DFT results

Crystal  Space group  Case  Method  Remark  Result  expt.
HfSiS/single-layer MoSe<sub>2</sub> contact  -  -  r²SCAN+rVV10  -  unrelaxed work of adhesion 0.304 J/m2; interlayer distance 3.40 Å; WF of the contact 4.70 eV; change in E<sub>vac</sub> after adding the 2D layer 0.0779 eV  -
Zr<sub>5</sub>NbB<sub>3</sub>C<sub>2</sub>  C2/m  -  MACE-MPA-0 (machine-learned potential)  -  enthalpy of formation -0.60 eV per atom  -
C<sub>16</sub>H<sub>28</sub>N<sub>2</sub>O<sub>5</sub>S  P1  -  r²SCAN+rVV10 shifted to the HSE06 gap  -  n<sub>∞</sub> 1.60; high-frequency relative permittivity 2.55; index of refraction at 589 nm 1.61; birefringence in the long-wavelength limit 0.048; Δn(589 nm) 0.050; Abbe no. 62  -
Y<sub>2</sub>Fe<sub>2</sub>RhIr<sub>2</sub>B<sub>4</sub>  Fmmm  -  DFT (r2SCAN)  -  d<sub>NN</sub>(Ir–B) 2.11 Å; d<sub>NN</sub>(Fe–B) 2.14 Å; d<sub>NN</sub>(Rh–B) 2.14 Å; d<sub>NN</sub>(Y–B) 3.04 Å  -
La<sub>3</sub>BeAlS<sub>7</sub>  P6<sub>3</sub>  nitrogen substitutional on sulfur, 6c site at fractional coordinates (0.08, 0.22, 0.55), growth optimized for forming this defect  r²SCAN with HSE06 band edges  -  formation energy in the +1 charge state with the Fermi level at the valence band maximum 1.75 eV; formation energy in the -1 charge state with the Fermi level at the valence band maximum 3.64 eV  -
ZrCoGe  P4/nmm  -  DFT (r2SCAN)  -  zirconium site moment -0.03 μ_B; cobalt site moment 0.97 μ_B  -
SbO2  Pna21  -  DFT (r2SCAN)  -  theoretical band gap 2.59 eV  band gap 3.26 eV (powder, UV-vis absorption at room temperature)
Li2FeTeO6  P1  -  r²SCAN+U shifted to the HSE06 gap  -  theoretical offset of the absorption onset above the band gap 0.10 eV; direct absorption edge (α = 10 μm⁻¹) 1.80 eV; direct absorption coefficient at 589 nm 32 per μm; η<sub>max</sub> of an ideal 0.5 μm thick solar cell (direct transitions only) 28.3 %  -
orthorhombic germanium monosulfide  Pnma  (0 0 1)-oriented surface, terminated by S over Ge, from the bulk band edges  r²SCAN+rVV10  -  VBM depth below vacuum 5.62 eV  GeS (orthorhombic layered, Pnma): surface ionisation energy 5.74 eV (XPS)
LiCu7Mo3O16(ClO4)  P1  -  hybrid DFT (HSE06)  the magnetic order is undecided  net spin moment 0.03 Bohr magnetons per atom  -
C<sub>19</sub>H<sub>13</sub>Br<sub>2</sub>N<sub>3</sub>O<sub>2</sub>  C2/c  -  r²SCAN+rVV10  -  energy above the convex hull 280 meV atom⁻¹; cohesive energy per atom 5.22 eV per atom; density 1.81 g/cm3  -
ordered Sc<sub>2</sub>Se<sub>2.5</sub>S<sub>0.5</sub>  C2/m  at a temperature of 600 K  DFT (r2SCAN)  -  lattice component of thermal conductivity (κ<sub>l</sub>) 1.8 W/(m K); lattice thermal conductivity without isotope scattering 1.8 W/(m K); lattice thermal conductivity at a grain size of 100 nm 1.4 W/(m K); lattice thermal diffusivity 1.0 mm²/s; ρc_v 1.71 MJ/(m³ K); heat-capacity-weighted anharmonic linewidth (% of frequency) 4.6  -